DFT results

At the r²SCAN level, SrMgSF2 [P4mm] shows an EFG tensor eigenvalue V<sub>zz</sub> for F of 4.43 ×10²¹ V/m² and an EFG asymmetry (F) of 0.04.

According to r²SCAN, orthorhombic Zr<sub>2</sub>ZnAl [Cmmm] has a CIE L* of 75, a CIELAB a* of 2, a b* value of 3 and a metric chroma C*<sub>ab</sub> of 4.

At the PBEsol level, tetragonal RbKCaH<sub>4</sub> [I4mm] (+5.4% shear, axes [001] and [100]) shows a low-frequency dielectric constant of 12.9.

At the r²SCAN+rVV10 with HSE06 band edges level, a bilayer with BN on top of GeSe (remark: this method failed a lab check: barrier for holes) shows a valence band discontinuity ΔE<sub>v</sub> (positive if higher in the bottom layer) of 1.76 eV.

At the r²SCAN+rVV10 level, amorphous SiN (atomic ratio Si:N = 93:7, ρ = 2.264 g/cm³) (remark: a learned potential made the glass; this method failed its lab check; its conductivities tend to be low) shows a κ<sub>AF</sub> at 100 K of 0.457 W/mK, a κ<sub>AF</sub> at 150 K of 0.606 W/mK, a κ<sub>AF</sub> at 200 K of 0.690 W/mK, a κ<sub>AF</sub> at 250 K of 0.739 W/mK, a κ<sub>AF</sub> at 400 K of 0.802 W/mK and a κ<sub>AF</sub> at 500 K of 0.819 W/mK.

According to r²SCAN, monoclinic CaGd<sub>4</sub>O<sub>7</sub> [C2/m] (temperature: 300) has a r2SCAN BTE 4ph share of heat-carrying phonon scattering at T = 300 K of 5.4 %, a mean free path above which phonons carry half of the heat at 300 K (Boltzmann transport, r²SCAN) of 35.5 nm and a κ<sub>L</sub>(isotopically pure)/κ<sub>L</sub>(natural) − 1 (r2SCAN, 300 K) of 0.38 %.

According to r²SCAN, LaCuTa2O7Cl [P4/mmm] has an EFG tensor eigenvalue V<sub>zz</sub> for La of 3.06 ×10²¹ V/m², an EFG asymmetry (La) of 0.00, a magnitude of e²qQ/h at the La site of 15.3 MHz, a highest ν<sub>NQR</sub>(La) of 3.27 MHz, an EFG tensor eigenvalue V<sub>zz</sub> for Cu of 9.93 ×10²¹ V/m² and an EFG asymmetry (Cu) of 0.03.

At the r²SCAN level, trigonal Pd<sub>2</sub>Pt<sub>3</sub>Ag [P-3m1] shows a ρλ product along the least favorable axis of 13.8 ×10⁻¹⁶ Ω m² and a spin polarisation of the current of 3 %.

At the r²SCAN level, tetragonal HfSiO<sub>4</sub> [I4<sub>1</sub>/amd] shows an E<sub>form</sub> of -3.45 eV/atom. In experiments on HfSiO4 (I41/amd), the formation enthalpy is -2050 kJ/mol (powder, 298 K, drop solution calorimetry).

According to r²SCAN, monoclinic Ca<sub>2</sub>HoTaO<sub>6</sub> [P2<sub>1</sub>/c] has an EFG tensor eigenvalue V<sub>zz</sub> for Ca of -2.69 ×10²¹ V/m², an EFG asymmetry (Ca) of 0.52, a magnitude of e²qQ/h at the Ca site of 2.65 MHz, a highest ν<sub>NQR</sub>(Ca) of 0.552 MHz, an EFG tensor eigenvalue V<sub>zz</sub> for Ta of 6.31 ×10²¹ V/m² and an EFG asymmetry (Ta) of 0.97.

At the r²SCAN level, orthorhombic Ti<sub>13</sub>Si<sub>3</sub> [Pmm2] shows a g(E<sub>F</sub>) of 0.68 per eV per atom.

According to r²SCAN, monoclinic La<sub>3</sub>Ni<sub>2</sub>In<sub>3</sub> [C2/m] has a real permittivity ε′ at 633 nm of -1.6 and an optical dielectric constant (imaginary part, 633 nm) of 21.